{"compound": "C32H30S2", "space_group": "#2", "method": "HSE06 hybrid DFT", "calculated E_gap [eV]": 2.82}
{"compound": "LaVO4 (lanthanum vanadate)", "space_group": "#14", "system": "r²SCAN-relaxed geometry", "method": "an optimally tuned hybrid with spin-orbit coupling", "calculated E_gap [eV]": 5.71, "expt.": "band gap = 3.4 eV (monoclinic monazite, powder, 300 K, diffuse reflectance)"}